Simulation summary

r2SCAN+rVV10 run on ScPt₃Ga₃(101̄1) surface (R3̄, rhombohedral), 11.0 Å slab finished: surface energy per unit area = 1.65 J/m2
r2SCAN+U run on KTl₂UI₆ (R3, rhombohedral) finished: U-projected spin moment magnitude from a calculation with spin-orbit coupling = 2.76 Bohr magnetons, net spin magnetisation including spin-orbit coupling = 2.90 μB per formula unit
r2SCAN+U run on orthorhombic nickel arsenate(130) surface finished: surface energy per unit area = 1.19 J/m2
DFT (r2SCAN) run on CdMo6Se8 (R-3), (11-20) surface finished: E_vac − EF = 5.26 eV
DFT (r2SCAN) run on Pb3HgS4 (Pmm2) finished: mean atomic volume = 26.0 Å³ per atom
r2SCAN+U+rVV10 run on RbYNiCl₆ (P312, trigonal) finished: density of states effective mass for electrons = 11 m_0, effective density of states in the conduction band at room temperature = 9.4e+20 cm^-3, CB1–CB2 separation within the CBM spin channel = 0.00 eV, energy distance to the bottom of the conduction band of opposite spin = 1.59 eV, effective mass of a hole (m*h) = 9.2 m_0, density of states effective mass of holes = 7.4 m_0
r2SCAN+U run on melilite-type Sr₂MnSi₂O₇, at T = 300 K finished: phonon frequency at which cumulative κ_lat reaches 50% of the total = 48 cm⁻¹, phonon frequency at which cumulative κ_lat reaches 90% of the total = 188 cm⁻¹
DFT (r2SCAN) run on KSr₂AtO₆ (R3̄, rhombohedral) finished: valence-band hole effective mass within the ab plane = 3.3 m_0, hole mass parallel to the c-axis = 5.2 m_0
r2SCAN+rVV10 run on RaPoO₃ (P2₁/m, monoclinic) finished: calculated band gap = 2.30 eV
PET-OMAD-S (machine-learned potential) run on alpha-arsenic finished: shear modulus (VRH average) = 36.22 GPa, Young's modulus (Voigt–Reuss–Hill average) = 88.46 GPa, elastic stiffness constant C11 = 120.7 GPa, elastic stiffness constant C12 = 45.92 GPa, elastic stiffness constant C13 = 30.20 GPa, elastic stiffness constant C33 = 58.82 GPa [expt.: Young's modulus = 75.8 GPa, C11 = 123.6 GPa (295 K, quoted from Pace et al.), C12 = 30.3 GPa (single crystal, ultrasonic pulse echo), C13 = 64.3 GPa (single crystal, ultrasonic pulse echo), C33 = 58.7 GPa (trigonal, single crystal, 298 K)]
r2SCAN+rVV10 run on hexagonal VB₂(101̄1)/rhombohedral Bi₂Te₂S(0001) finished: shortest nearest-neighbor distance across the interface = 2.65 angstrom
DFT (r2SCAN) run on La5RuPb3 (P63/mcm) finished: per-atom electron population of the occupied Pb(6s) states = 1.5, lead 6s band centre (filled states only, Fermi level at zero) = -8.21 eV, per-atom electron population of the occupied Pb(6p) states = 2.9, lead 6p band centre (filled states only, Fermi level at zero) = -1.39 eV